Calculated properties

* Li₂Mn₃Si₂O₈ [P1]: PBE largest atomic moment 3.84 μB, magnetisation 0.32 T, lead of parallel spins over the best other order -107 meV per magnetic atom
* VMoN₂ [P6₃/mmc]: r2SCAN density 7.63 g/cm³, energy above competing phases 39 meV/atom, cohesive energy 5.88 eV/atom, states at Fermi level 0.36 per eV per atom
* HfSe2 [P-3m1]: a calculation of effective masses (r2SCAN on HSE06+D3's structure, without spin-orbit coupling) mean hole mass 0.41 mₑ, density-of-states mass of the electrons 1.57 mₑ, electron mass in the lightest direction 0.37 mₑ, electron mass in the heaviest direction 1.40 mₑ, electrons' distance to the next band at their edge 3.00 eV, density-of-states mass of the holes 0.84 mₑ
* Nb2ZnC [P63/mmc]: r2SCAN volume 15 Å³/atom
* InAlPAs [P3m1], +0.75% biaxial strain in the (0001) plane: PBEsol volume 24 Å³/atom
* InGaP₂ [P3m1], +2% uniaxial strain along [0001]: GFN1-xTB (tight binding) volume 24 Å³/atom
* Hf₂Ti₃Ni₂Os₃ [Immm]: r2SCAN volume 15 Å³/atom
* BaMgPt [Pnma]: PBE density 7.31 g/cm³, energy above competing phases -22 meV/atom, cohesive energy 3.66 eV/atom, states at Fermi level 0.32 per eV per atom
* zinc-blende SiC, +2% uniaxial strain along [001]: PET-OMAD-S (machine-learned potential) energy relative to the unstrained cell 3.965 meV/atom, uniaxial stress, positive in tension 6.212 GPa
* Pb2HgCl6 [P-1]: r2SCAN+rVV10 energy of formation -1.2 eV/atom
* zinc-blende ZnS, +3% biaxial strain in the (001) plane, other dimensions held: PBEsol hole mass (harmonic mean over directions) 0.367 m_e, energy relative to the unstrained cell 14.80 meV/atom; vs lab value: unstrained ZnS (zincblende, F-43m): hole mass = 0.59 m_e (300 K)
* Mg₂B₂O₅ [P-1]: PET-MAD corrected by r2SCAN mean linear thermal expansion from 300 K to 1200 K in dynamics under a potential corrected by DFT 13.2 10⁻⁶/K, size of the mean linear thermal expansion from 300 to 1200 K 13.2 10⁻⁶/K, largest less least expansion among the cell's axes, from 300 K to 1200 K, in dynamics under a potential corrected by DFT 17.4 10⁻⁶/K
* RbNaP₃ [Fmmm]: r2SCAN mean electron mass 0.50 m_e
* KAuTe₂ [P4/mbm]: HSE06 theoretical band gap 1.2 eV
* antifluorite Na₂Se, +2% biaxial strain in the (001) plane: PBEsol density 2.592 g/cm³, mean distance to the nearest neighbour 2.963 Å, shortest distance from Na to its first shell of neighbours 2.963 Å, longest distance from Na to its first shell of neighbours 2.963 Å, strain normal to the (001) plane -1.270 %; vs lab value: unstrained Na2Se (Fm-3m): density = 2.625 g/cm³ (283 K)
* KCuNiO3 [P4122]: r2SCAN spin polarisation of a current along its best direction 0.0 %, largest altermagnetic splitting 0.00 eV, mean altermagnetic splitting 0.000 eV, lead of the best altermagnetic order over the best other -3.4 meV per magnetic atom
* Ba₂Se₂S [I4₁md], H at an interstitial site: the study of a defect (r2SCAN+rVV10, against HSE06's band edges) defect's formation energy in mid-gap, under the growth that favours it 0.45 eV
* HfZrSeS₅ [Pm]: r2SCAN+rVV10, averaged at 300 K mean hole mass 1.48 mₑ
* TlGaPAs [Pmm2], +0.75% biaxial strain in the (001) plane: MACE-MPA-0 (machine-learned potential) volume 26 Å³/atom
* FeAl3O6 [Pc]: r2SCAN+U bulk modulus 243 GPa
* Ba₂GaSbO₆ [Fm-3m]: r2SCAN mean electron mass 0.19 m_e
* CsMo₃Se₃ [P6₃/m]: HSE06 volume 26 Å³/atom
* 1T-LiTiS2 [P-3m1]: PBEsol phonon-limited resistivity at 300 K 77 μΩ cm
* Sn₂SiGe₃N₈ [Pm]: PBEsol (remark: doubtful) hole mass (harmonic mean over directions) 4.591 m_e
* Pd2AuInSn [P3m1]: PBEsol (remark: without LO-TO splitting) top optical phonon 214 cm-1
* Ag₂SiF₆ [Fm-3m]: HSE06 theoretical band gap 4.6 eV
* LaRuSi [P4/nmm], compare: unasked: PBE volume in PBE 21.65 Å³ per atom, formation energy in PBE -0.782 eV per atom; vs lab value: volume = 20.92 Å³/atom (diffraction)
* KCaMg3Bi3 [P-6]: r2SCAN+rVV10 volume 36 Å³/atom
* ScHS₂ [Cmc2₁]: vdW-DF3-opt2 net moment 0.0 μB/atom
* Pb₂OF₂ [P4₂/mcm]: r2SCAN volume 20 Å³/atom; vs lab value: Pb2OF2 (P42/nmc): volume = 19.02 Å³/atom (diffraction)
* wurtzite ZnTe, -3.6% biaxial strain in the (0001) plane: PBEsol strain normal to the (0001) plane 2.093 %
* Zn3PI3 [P31]: r2SCAN+rVV10 volume 29 Å³/atom